DFT results

RhIr2Pt (space group R3m)
functional: r²SCAN
asymmetry parameter of the electric field gradient at Rh: 0.00

Zn<sub>3</sub>Al(Br<sub>3</sub>)(OH)<sub>8</sub> (space group P-1)
functional: r2SCAN+rVV10
total magnetic moment per atom: 0.0 μB per atom

SrMg2Sn2O7 (space group I4/mmm)
functional: r²SCAN
linear pressure coefficient of E<sub>g</sub>: 65.0 meV/GPa
calculated band gap volume deformation potential: -10.1 eV
calculated rate of change of the minimum vertical gap with the natural logarithm of volume: -10.7 eV
modulus of hydrostatic compression: 156 GPa

B<sub>3</sub>P<sub>2</sub>Sb (space group P3m1), (0001) plane strained biaxially by -0.75%
functional: PBEsol on HSE06 bands with spin–orbit coupling
μ<sub>n</sub> (directional avg., T = 300 K): 732.7 cm² V⁻¹ s⁻¹
300 K electron mobility averaged within the strain plane: 711.2 cm² V⁻¹ s⁻¹
electron mobility μ<sub>e</sub> normal to the strain plane at 300 K: 775.7 cm² V⁻¹ s⁻¹
isotropically averaged hole mobility (T = 300 K): 1770 cm² V⁻¹ s⁻¹
300 K average hole mobility in the plane of the applied strain: 2371 cm² V⁻¹ s⁻¹
hole mobility perpendicular to the strained plane at 300 K: 568.5 cm² V⁻¹ s⁻¹

Pm-3m ScF3(110) on P31c Si3N4(10-10)
functional: r2SCAN+rVV10
interface separation energy: 2.68 J/m2
smallest cross-interface atomic separation: 1.65 angstrom
interface dipole barrier: 0.591 eV

Ca2GeO4 (space group Pnma), holes
functional: r2SCAN with spin–orbit coupling
remark: The holes are so heavy that they may hop rather than move in bands, which the calculation assumes
thermoelectric power at 300 K and a carrier density of 1e+18 cm⁻³: 720 μV K⁻¹
thermoelectric power at 300 K and a carrier density of 1e+19 cm⁻³: 522 μV K⁻¹
thermoelectric power at 300 K and a carrier density of 1e+20 cm⁻³: 324 μV K⁻¹
thermoelectric power at 300 K and a carrier density of 1e+21 cm⁻³: 132 μV K⁻¹

Fe<sub>4</sub>Ir, (110) surface slab, around 9 Å thick, {310} surface in the parent cubic setting, substitutional Ru on the outermost Fe sites
functional: HSE
remark: doubtful
work function Φ: 4.2 eV

C<sub>16</sub>H<sub>24</sub>AgKN<sub>4</sub>O<sub>12</sub> (space group I4/m)
functional: r2SCAN+rVV10
remark: without LO-TO splitting
highest phonon wavenumber at q = 0 (without LO–TO splitting): 3551 1/cm

LaBN<sub>2</sub> (space group P-1)
functional: r²SCAN
second-order elastic constant C<sub>11</sub>: 187 GPa
second-order elastic constant C<sub>12</sub>: 105 GPa
second-order elastic constant C<sub>13</sub>: 108 GPa
second-order elastic constant C<sub>22</sub>: 188 GPa
second-order elastic constant C<sub>23</sub>: 74.4 GPa
second-order elastic constant C<sub>33</sub>: 277 GPa

ScCo2 (space group Fd-3m), Co 2p core level, reference: CoTe2, in space group 164
functional: r²SCAN
binding energy E<sub>B</sub> (E<sub>F</sub> = 0): 778.31 eV
XPS binding energy shift: 0.25 eV
initial-state contribution to the core-level shift: 0.75 eV
final-state contribution to the core-level shift: -0.49 eV

Sc<sub>3</sub>RhO<sub>6</sub> (space group R-3), T = 600 K
functional: r²SCAN
cutoff frequency for 50% of the phonon heat transport: 84 1/cm
cutoff frequency for 90% of the phonon heat transport: 210 1/cm

NaPtPS<sub>4</sub> (space group I4/mcm)
functional: MACE-MPA-0 (machine-learned potential)
Hill-averaged shear modulus G<sub>H</sub>: 11.53 GPa
polycrystalline Young's modulus (Hill): 29.92 GPa
stiffness matrix element C11: 26.65 GPa
stiffness matrix element C12: 19.09 GPa
stiffness matrix element C13: 8.25 GPa
stiffness matrix element C33: 126.9 GPa

Sr<sub>2</sub>Ag<sub>3</sub>GaAl<sub>4</sub> (space group P-4m2)
functional: r²SCAN
imaginary part of the dielectric constant due to interband transitions at 3 eV: 9.4
imaginary part of the dielectric constant due to interband transitions at 5 eV: 4.2

Ba<sub>3</sub>YB<sub>9</sub>O<sub>18</sub> (space group P6<sub>3</sub>/m)
functional: r²SCAN
volume per atom: 12 Å³ per atom
observed: volume = 12.20 Å³/atom (293 K, diffraction)

Mg<sub>2</sub>CdHgTe<sub>4</sub> (space group I-4), (001) plane strained biaxially by -3%
functional: TASK
directionally averaged hole effective mass (harmonic mean): 0.383 m_e

PbBiSbO<sub>6</sub> (space group P-31c)
functional: r²SCAN
volume per atom: 14 Å³ per atom

In<sub>5</sub>GaS<sub>8</sub> (space group I-4), +2% [110] uniaxial strain
functional: PET-OMAD-S (machine-learned potential)
volume per atom: 23 Å³ per atom

stannite Cu<sub>2</sub>BeSnSe<sub>4</sub>(112)
functional: r²SCAN
surface formation energy: 0.4 J/m2

Pb2AlNbO6 (space group Fm-3m), +1.2% uniaxial strain along [110]
functional: vdW-DF3-opt1
calculated E<sub>g</sub> (direct): 2.524 eV

Ag<sub>2</sub>CuAl (space group P4/mmm)
functional: rev-vdW-DF2
volume per atom: 15 Å³ per atom

2L-AgNH<sub>3</sub>Br
functional: r2SCAN+rVV10
separation work: 0.314 J/m2
in-plane interlayer spring constant per unit area (k<sub>∥</sub>): 14.9 GPa/nm
van der Waals gap (nucleus to nucleus): 0.971 angstrom

Ag<sub>2</sub>SbAlTe<sub>4</sub> (space group I-4)
functional: PET-OMat-S (machine-learned potential)
min. optical phonon freq. at Γ (imag. as negative): 28.38 1/cm

Ta<sub>3</sub>Co<sub>3</sub>GaSiAs(301) (space group C222), without spin polarization
functional: r²SCAN
work function Φ: 4.4 eV

V<sub>2</sub>MnGa (space group Immm)
functional: r²SCAN
imaginary part of the dielectric constant due to interband transitions at 0.5 eV: 33
imaginary part of the dielectric constant due to interband transitions at 0.75 eV: 19
imaginary part of the dielectric constant due to interband transitions at 1 eV: 17
imaginary part of the dielectric constant due to interband transitions at 1.25 eV: 15
imaginary part of the dielectric constant due to interband transitions at 1.5 eV: 23
imaginary part of the dielectric constant due to interband transitions at 2 eV: 26